ThCl4 (tetragonal, I41/amd, Z = 4) by measurement -> cell volume V 536.1 Å³, or 26.81 Å³ per atom
HgIn2Te4 (I-4, 14 atoms per cell) by measurement -> cell volume V 469.8 Å³, or 33.55 Å³ per atom
Rb2SnBr6 (Fm-3m, 36 atoms per cell, single crystal, 101 K, single-crystal X-ray diffraction) by measurement -> cell volume V 1183 Å³, or 32.87 Å³ per atom
Fe3O4 (Fd-3m, 56 atoms per cell, diffraction) by measurement -> cell volume V 591.5 Å³, or 10.56 Å³ per atom
YRh2 (Fd-3m, Z = 8, diffraction) by measurement -> cell volume V 415 Å³, or 17.29 Å³ per atom
K2NaRhF6 (elpasolite, Fm-3m, Z = 4, powder) by measurement -> cell volume V 584.7 Å³, or 14.62 Å³ per atom
Ce6Mg23Sn (Fm-3m, 120 atoms per cell, 298 K, diffraction) by measurement -> cell volume V 3131 Å³, or 26.09 Å³ per atom
Al3U (ordered Cu3Au type, Pm-3m, 4 atoms per cell) by measurement -> cell volume V 76.98 Å³, or 19.25 Å³ per atom
GdCo12B6 (SrNi12B6 type, R-3m, hexagonal axes, Z = 3, 298 K) by measurement -> cell volume V 576.6 Å³, or 10.12 Å³ per atom
V3Rh (Pm-3n, 8 atoms per cell, diffraction) by measurement -> cell volume V 108.3 Å³, or 13.54 Å³ per atom
YCo3B2 (P6/mmm, Z = 1, X-ray diffraction) by measurement -> cell volume V 66.33 Å³, or 11.06 Å³ per atom
H4C3SN2O (P21/c, 44 atoms per cell, 128 K, diffraction) by measurement -> cell volume V 459.8 Å³, or 10.45 Å³ per atom
In2Se3 (γ, P61, 30 atoms per cell) by measurement -> cell volume V 846.7 Å³, or 28.22 Å³ per atom
HgC4N8H6 (I41/a, Z = 8, 298 K, diffraction) by measurement -> cell volume V 1691 Å³, or 11.12 Å³ per atom
H7C4NO3 (Pc, 30 atoms per cell, 120 K, diffraction) by measurement -> cell volume V 277.4 Å³, or 9.25 Å³ per atom
La4InSbS9 (P41212, 120 atoms per cell, 293 K, diffraction) by measurement -> cell volume V 2988 Å³, or 24.90 Å³ per atom